DFT results

r2SCAN predicts that Mg2NiO4 (P4122) has an atomic volume of 9.9 Å3/atom. r2SCAN+rVV10 predicts that Fe4PtNi (P6/mmm) (remark: doubtful) has an atomic volume of 12.3 Å3/atom. r2SCAN predicts that Si2CGe (P-4m2) has an atomic volume of 15.1 Å3/atom. Measurements on HgO (Pnma) find a volume of 16.07 Å³/atom (diffraction). r2SCAN+D3(BJ) gives montroydite (HgO) (Pnma) an atomic volume of 16.2 Å3/atom. r2SCAN+rVV10 gives FeTa2Te6 (P-1) an atomic volume of 28.4 Å3/atom. When BaTiO3 (R3m) is measured, the volume is 12.84 Å³/atom (diffraction). PET-OMAD-S (machine-learned potential) predicts that rhombohedral barium titanate has an atomic volume of 12.8 Å3/atom. HSE06 gives Sc4PSe3 (Pm-3m) (ε_biax = +1% in the (111) plane) an atomic volume of 19.9 Å3/atom. r2SCAN gives Hf3Cu2Zn7 (R-3m) an atomic volume of 15.2 Å3/atom. r2SCAN gives Ba4Sc4AsP3 (I4mm) an atomic volume of 32.7 Å3/atom. When PtB (P63/mmc) is measured, the volume is 9.91 Å³/atom (diffraction). r2SCAN predicts that PtB (platinum monoboride) (P63/mmc) has an atomic volume of 11.0 Å3/atom. r2SCAN predicts that ThNi2P2 (Pnma) has an atomic volume of 15.8 Å3/atom. r2SCAN+rVV10 predicts that CuAlGeSe4 (I-4) has an atomic volume of 22.9 Å3/atom. PET-OMat-S (machine-learned potential) predicts that Ni3ZnC (Pm-3m) has an atomic volume of 10.6 Å3/atom. r2SCAN predicts that Pb2CdS3 (Immm) has an atomic volume of 24.5 Å3/atom. AM05 predicts that Ga4AlSb5 (I-4m2) has an atomic volume of 28.9 Å3/atom. r2SCAN gives LiCeAc2S5 (Cmc21) an atomic volume of 24.8 Å3/atom. HSE06 predicts that Mo2CrMn3 (R-3m) has an atomic volume of 12.1 Å3/atom. r2SCAN predicts that NaCaNbSiO6 (R3) has an atomic volume of 10.4 Å3/atom. In experiments on Tm2Te5O13 (P-1), the volume is 15.09 Å³/atom (diffraction). r2SCAN+rVV10 predicts that Tm2Te5O13 (P-1) has an atomic volume of 14.7 Å3/atom. r2SCAN gives CdTiAlGa (Pmmm) (1/1 SL) an atomic volume of 16.7 Å3/atom. r2SCAN predicts that Ir2Te (P63/mmc) has an atomic volume of 18.6 Å3/atom. When NaNb3O8 (Pmmn) is measured, the volume is 14.05 Å³/atom (diffraction). PBEsol gives NaNb3O8 (sodium triniobate) (C2/c) an atomic volume of 12.2 Å3/atom. PBEsol predicts that TiNi3Zn2 (P4/mmm) has an atomic volume of 12.0 Å3/atom. r2SCAN+D3(BJ) gives HfSe3 (hafnium triselenide) (Cmcm) (ε_biax = -1% in the (010) plane) an atomic volume of 23.5 Å3/atom. r2SCAN predicts that In4AsPSb2 (I-4) has an atomic volume of 30.9 Å3/atom. r2SCAN gives Sr2Ir3O8 (C2/m) an atomic volume of 14.0 Å3/atom. r2SCAN gives Sc2In3N5 (Imm2) an atomic volume of 15.1 Å3/atom. r2SCAN predicts that CaNi (Pnma) has an atomic volume of 21.9 Å3/atom. MACE-MPA-0 (machine-learned potential) predicts that Mo2RuRh3Si2 (I4mm) has an atomic volume of 13.7 Å3/atom. PBEsol predicts that CuTaO3 (R-3c) has an atomic volume of 10.9 Å3/atom. r2SCAN gives TaFeRuAl (F-43m) an atomic volume of 13.7 Å3/atom. r2SCAN predicts that Cu2ZnO4 (I41/amd) has an atomic volume of 10.9 Å3/atom.